Calculated properties

At the rVV10 level, perovskite potassium metatantalate (-1.5% uniaxial strain along [001]) shows a volume of 13 Å³/atom. Measurements on unstrained KTaO3 (Pm-3m) find a volume of 12.69 Å³/atom (298 K, diffraction).
According to MACE-MPA-0 (machine-learned potential), InGa2As2Sb [I-4m2] has a volume of 28 Å³/atom.
At the r2SCAN level, rock-salt calcium monoselenide shows a volume of 26 Å³/atom.
According to r2SCAN, Sr7Ge2Te2S7 [P3m1] has a volume of 27 Å³/atom.
According to r2SCAN, Sr4NaN2I3 [P-6m2] has a volume of 28 Å³/atom.
At the r²SCAN+rVV10 level, Zr2N2ICl [P2/m] shows a volume of 19 Å³/atom.
According to r2SCAN, ThC4 [C2/m] has a volume of 12 Å³/atom.
According to rSCAN, SiGe [P-3m1] has a volume of 21 Å³/atom.
At the HSEsol level, defect chalcopyrite In2HgTe4 shows a volume of 34 Å³/atom. Experimentally, it has a volume of 33.81 Å³/atom (diffraction).
At the r²SCAN+U level, WSCl2 [I-4m2] shows a volume of 32 Å³/atom.
At the PBEsol level, Co3Mo3Nb [P-6m2] shows a volume of 13 Å³/atom.
According to LDA, α-quartz-type beryllium difluoride has a volume of 10 Å³/atom. In experiments on it, the volume is 11.21 Å³/atom (100 K, diffraction).